Simulation summary

LDA predicts that YGaN2 [I-42d] (remark: without LO-TO splitting) has a maximum zone-center phonon frequency (no LO-TO splitting) of 676 1/cm.
r²SCAN+rVV10 predicts that Li2BaCaBi2 [P-3m1] has a highest hole effective mass in any crystal direction of 0.46 mₑ, a separation ΔE between the top valence band and the next lower band at the hole band edge of 0.28 eV, a minimum interband spacing to the next-higher band over near-edge electron states of 1.24 eV, a minimum VB1–VB2 splitting over states near the VBM of 0.19 eV, a mean effective mass m* of the heavier charge carrier of 0.40 mₑ and an electron–hole directional contrast of 17.9.
r²SCAN+U gives triclinic Cr₃Ag₂Cs₂O₁₁ [#1] a magnetization M of 0.00 μ_B/atom.
HSE predicts that tetragonal GeCl₂ [#92] has a calculated bandgap energy of 3.23 eV.
GGA-PBEsol gives antifluorite Na₂Te a lowest optical-branch frequency at the BZ center (negative for an imaginary mode) of 136.7 1/cm, a relative permittivity εr (electronic contribution, averaged over directions) of 4.397, a directionally averaged long-wavelength refractive index of 2.097 and an optical anisotropy Δn (ne − no) of 0.000.
r²SCAN+rVV10 gives rhombohedral CsAsF₆ [#148] a density ρ of 4.16 g/cm3, a formation energy with respect to competing phases of -294 meV atom⁻¹ and a cohesive energy of the solid of 3.85 eV per atom.
WC gives D022 Al₃Nb a density of states within about 0.2 eV of the Fermi energy of 0.163 states/eV per atom and an average Fermi velocity of 2.927 10⁵ m/s.
MACE-MPA-0 (machine-learned potential) gives NbZrO4 [P-4m2] a lowest optical-branch frequency at the BZ center (negative for an imaginary mode) of 39.63 1/cm.
GGA-PBEsol gives monoclinic HfSe₂ [#14] an average volume per atom of 22.3 Å3/atom.
r²SCAN gives a neutral Si vacancy (VSi) (site 2 of 2) in tetragonal GeSi₅N₈ [#82] (28-site supercell) a net spin magnetic moment per cell of 4 μB.
GGA-PBEsol gives tetragonal ScLuO₂Br₂ [#99] a hole effective mass (harmonic mean over directions) of 0.879 mₑ.
r²SCAN gives tetragonal Bi₃Ra₄O₁₀ [#139] a magnetization M of 0.00 μ_B/atom.
isotropic Eliashberg theory in r²SCAN gives cubic IrRhLu₂ [#225] a Tc obtained from the isotropic Eliashberg equations with the r²SCAN functional of 0.0 K.
GGA-PBE predicts that trigonal AuLi₂Mg₃ [#164] (under biaxial strain of +1.5% in the (101̄0) plane) has a density of states within about 0.2 eV of the Fermi energy of 0.342 states/eV per atom.
r²SCAN+U predicts that Rb2Fe2OCl6 [R-3m] has a density ρ of 2.20 g/cm3.
r²SCAN gives orthorhombic RbBOF₂ [#36] a density ρ of 3.39 g/cm3, a formation energy with respect to competing phases of 22 meV atom⁻¹ and a cohesive energy of the solid of 5.27 eV per atom.
HSE predicts that monoclinic WHgO₄ [#15] has a calculated bandgap energy of 3.88 eV.
HSE06+D3 gives trigonal Bi₃La₂Te₃I₉ [#157] an average volume per atom of 39.3 Å3/atom.
r²SCAN+rVV10 predicts that tetragonal SnAuRbTe₃ [#103] has a density ρ of 6.09 g/cm3, a formation energy with respect to competing phases of -4 meV atom⁻¹ and a cohesive energy of the solid of 3.10 eV per atom.
r²SCAN gives monoclinic W₂VNaO₈ [#3] a magnetization M of 0.00 μ_B/atom.
r²SCAN+rVV10 predicts that ThNTe2 [Cmcm] has a magnetization M of 0.00 μ_B/atom.
r²SCAN gives monoclinic double perovskite NbYSr₂O₆ a density ρ of 5.34 g/cm3, a formation energy with respect to competing phases of -34 meV atom⁻¹ and a cohesive energy of the solid of 6.51 eV per atom.
GGA-PBE predicts that α′-InAg₃ (remark: doubtful) has a density of states within about 0.2 eV of the Fermi energy of 0.295 states/eV per atom.
PBE0@PBE predicts that M'-type TaYO₄ has a calculated bandgap energy of 6.67 eV. As measured, it has an optical gap of 5.1 eV (at an unstated temperature, from absorption and luminescence, on a powder).